Simulation summary

PBEsol+DMFT gives GaCu2Ti (Fm-3m) (on the lattice of TiCu2Al) an electronic heat capacity coefficient of 4.616 mJ/(mol K²).
r2SCAN predicts that CoLaGe3 (I4mm) has a dimensionless electron–phonon coupling (EPC) strength λ of 0.27, a proportion of the total e-ph coupling strength λ carried by the three lowest-lying branches of 20 %, a superconducting transition temperature of 0.00 K, a superconducting Tc from anisotropic theory of 0.00 K, an electronic heat capacity coefficient renormalised by electron-phonon coupling of 5.2 mJ/(K² mol of formula units) and an electronic density of states N(E_F) for both spin directions of 0.35 per eV per atom. As measured, CoLaGe3 (I4mm) has a Sommerfeld coefficient of 4.4 mJ/(mol K²).